According to PBEsol+DMFT, Fe9Al2Ge (P-3m1) has a Sommerfeld coefficient of 361.1 mJ/(mol K²).
According to PBEsol+DMFT, Ba3TaNbTiO9 (P3m1) has a Sommerfeld coefficient of 16.52 mJ/(mol K²).
According to PBEsol+DMFT, RuCoNi2Si8 (R-3m) (at 6 GPa) has a Sommerfeld coefficient of 6.92 mJ/(mol K²).
Measurements on RuO2 (P42/mnm) find a Sommerfeld coefficient of 5.13 mJ/(mol K²) (from 1.1 to 10 K, from the heat capacity, on a single crystal). According to PBEsol+DMFT, RuO2 (P42/mnm) (+1.5% uniaxial strain along [100], other dimensions held) has a Sommerfeld coefficient of 15.936 mJ/(mol K²).